When Sc3AuIn2 [P4/mmm] is calculated with r2SCAN, the atomic volume is 21.4 A^3/atom.
When CdAl4As4Te [I-4] is calculated with r2SCAN+rVV10, the atomic volume is 24.8 A^3/atom.
Experimentally, Fe3(PO4)2 (P21/c) has a volume of 11.48 Å³/atom (10 K, diffraction). We ran r2SCAN+U on sarcopside Fe3(PO4)2 and found that its atomic volume is 11.7 A^3/atom.
When ScHf3N5 [P-1] is calculated with r2SCAN, the atomic volume is 12.8 A^3/atom.
When ScNb2O6 [P21] (uniaxial strain ∥ [100]: -1%) is calculated with PBEsol, the atomic volume is 11.7 A^3/atom.
When CoNi2RhAl4 [Pmmm] is calculated with HSE06, the atomic volume is 12.0 A^3/atom.
Experiment gives V3Pd (Pm-3n) a volume of 14.07 Å³/atom (diffraction). We ran LAK on A15 V3Pd and found that its atomic volume is 14.3 A^3/atom.
We ran r2SCAN+rVV10 on RbAg2AsS4 [I-42m] and found that its atomic volume is 23.8 A^3/atom.